formula  space group  measured  method  remark  result
LaCuAs2  C2/m  -  DFT-r2SCAN  -  volume 21 Å^3/atom
In₂N₃Sc  P3m1, no. 156  -  DFT-r2SCAN  doubtful  directionally averaged hole effective mass (harmonic mean) 0.737 m_0
GeVF6  R-3  -  r2SCAN+U  -  volume 12 Å^3/atom
KS₂Sb  C2/c, no. 15  band gap = 1.67 eV (polycrystal, 300 K, database entry flagged as not calculated)  DD-r2SCANH with spin-orbit coupling  -  calculated Eg 2.6 eV
CdCePt₄  F4̄3m, no. 216  -  DFT-r2SCAN  -  volume 18 Å^3/atom
ordered Cs₀.₅Li₀.₅Cl  P4/nmm, no. 129  -  DFT-PBE  -  E_f -1.9 eV per atom
IrK₂O₃  Immm, no. 71  -  DFT-r2SCAN  -  volume 17 Å^3/atom
Mn3VF8  P-31m  -  r2SCAN+U  -  ρ_calc 4.02 g cm⁻³; decomposition energy ΔEd (compound minus competing phases) 36 meV atom⁻¹